First-principles data

AlPd2Y (P6_3/mmc) / DFT-r2SCAN / states at the Fermi level: 0.54 per eV per atom
Magnéli phase O17Ti9, biaxial ε∥ = +2%, (010) plane / DFT-PBEsol / volume: 10.6 Å³ per atom [experimental value: unstrained O17Ti9 (P-1): volume = 10.45 Å³/atom (diffraction)]
PtRh3 (P4/mmm), (110) facet, slab thickness = 5.7 Å / PET-OMat-S (machine-learned potential) / surface energy: 2.33 J/m²
Ba2Ge2RhRu (P-4m2), uniaxial strain ε = +1% along [100] / DFT (LDA) / volume: 24.1 Å³ per atom
NpPd3 (Pm-3m), (100) surface, ending in NpPd over 2 Pd / DFT-r2SCAN / work function: 3.27 eV
CrMo6W (P4/mmm) / r2SCAN with spin–orbit coupling / magnetic anisotropy constant: -0.30 MJ/m³ / magnetic anisotropy energy: -0.22 meV per magnetic atom
AlHg3La (I4mm), biaxial ε∥ = +0.5%, (001) plane / v2-sregTM / density of states within about 0.2 eV of the Fermi level: 0.422 states/eV per atom
AlBaFO4Sr2 (I4/mcm), T = 600 K / DFT-r2SCAN / median free path (heat carriers): 6.2 nm / median speed (heat carriers): 2.8 km/s / median lifetime (heat carriers): 2.5 ps
In in contact with InAlAs2(110) / r2SCAN with HSE06 band edges (remark: this method failed a lab check: a barrier's change between two contacts on one III–V crystal; this method failed a lab check: a barrier's change between two nitrides or other such compounds on Si or Ge) / electron barrier: 0.73 eV / hole barrier: 0.63 eV
Nb2NiS2Se4 (C2/m) / r2SCAN+rVV10 / interband ε2 (0.5 eV): 11 / interband ε2 (0.75 eV): 7.3 / interband ε2 (1 eV): 5.1 / interband ε2 (1.25 eV): 7.6 / interband ε2 (1.5 eV): 5.5 / interband ε2 (2 eV): 9.9
Cd2Zr2Zn (I4/mmm), on the lattice of Mg2Zr2Zn / N12 / density of states within about 0.2 eV of the Fermi level: 0.696 states/eV per atom
O6Pt2Rh (P4_2/mnm), (111) facet / DFT-r2SCAN / surface energy: 1.84 J/m²
In5Te6 (C2/m) / r2SCAN+rVV10 / plasma frequency: 4.01 eV / rms Fermi velocity: 8.67 ×10⁵ m/s / resistivity times mean free path: 28.0 ×10⁻¹⁶ Ω m² / lowest plasma frequency: 3.84 eV / highest plasma frequency: 4.30 eV / resistivity times mean free path along best axis: 24.6 ×10⁻¹⁶ Ω m²
O8V2W (Cm) / DFT-r2SCAN / elastic constant (C11): 297 GPa / elastic constant (C12): 120 GPa / elastic constant (C13): 65.9 GPa / elastic constant (C22): 291 GPa / elastic constant (C23): 60.8 GPa / elastic constant (C33): 63.7 GPa
NdCd (Pm-3m) / DFT-r2SCAN / mean Bader basin volume (Nd): 24.6 Å³ / mean Bader basin volume (Cd): 32.0 Å³
ZrCrAl4 (Pmma) / DFT-r2SCAN / largest spin moment within a sphere: 2.09 μB
CaIr2O12Sr7 (R32) / DFT-r2SCAN / energy above hull: 2 meV/atom / cohesive energy: 5.40 eV/atom / density: 6.38 g/cm³ / formation energy with spin-orbit coupling: -2.549 eV/atom
LaS3Sb (P2_12_12_1) / DFT-r2SCAN / energy of formation: -1.39 eV per atom
C2/c ZnSiO3(100) on R-3m MgB9N(0001) / r2SCAN+rVV10 with HSE06 band edges / valence offset (film less substrate): -2.98 eV / conduction offset (film less substrate): 0.21 eV
PdPt3V2 (Pmm2) / DFT-r2SCAN / plasma frequency: 3.69 eV / rms Fermi velocity: 3.85 ×10⁵ m/s / resistivity times mean free path: 16.0 ×10⁻¹⁶ Ω m² / lowest plasma frequency: 2.56 eV / highest plasma frequency: 4.66 eV / resistivity times mean free path along best axis: 11.8 ×10⁻¹⁶ Ω m²
CaN6 (Fddd), biaxial ε∥ = -2.4%, (100) plane / DFT-PBEsol / computed band gap: 3.28 eV
Ra2USe4 (Pbam) / r2SCAN+rVV10 / computed least direct gap: 0.90 eV / computed band gap with spin-orbit coupling: 0.53 eV
silver orthovanadate (C2/c) / r2SCAN+D4 / energy of formation: -1.28 eV per atom
AlAsNi (F-43m) / DFT-r2SCAN / volume: 14.8 Å³ per atom